DFT results

| formula | space group | measured | theory | result |
|---|---|---|---|---|
| RbScO$_{2}$ | P6$_{3}$/mmc | - | r2SCAN | frequency of the highest optical mode at q = 0 neglecting LO–TO splitting 601 1/cm; dominant Raman peak position (120–400 cm⁻¹ window) 365 1/cm; scattering efficiency S of the strongest band at Raman shifts from 120 to 400 cm⁻¹ 90.8 10⁻⁹ per cm and steradian; area of the most intense Raman band in the 120–400 cm⁻¹ range as a percentage of the full-spectrum area 72 %; differential Raman cross-section per unit volume summed over all non-LO lines between 120 and 400 cm⁻¹ 100.2 10⁻⁹ per cm and steradian |
| Sr-åkermanite (Sr$_{2}$MgSi$_{2}$O$_{7}$) | - | highest zone-centre phonon 1006 cm⁻¹ (powder, FT-IR absorption in KBr discs) | r2SCAN | frequency of the highest optical mode at q = 0 neglecting LO–TO splitting 1007 1/cm; dominant Raman peak position (120–400 cm⁻¹ window) 314 1/cm; scattering efficiency S of the strongest band at Raman shifts from 120 to 400 cm⁻¹ 11.3 10⁻⁹ per cm and steradian; area of the most intense Raman band in the 120–400 cm⁻¹ range as a percentage of the full-spectrum area 16 %; differential Raman cross-section per unit volume summed over all non-LO lines between 120 and 400 cm⁻¹ 21.2 10⁻⁹ per cm and steradian |
| ScRu3B2 | P6/mmm | - | r2SCAN | frequency of the highest optical mode at q = 0 neglecting LO–TO splitting 661 1/cm; minimum optical vibrational frequency -81 1/cm |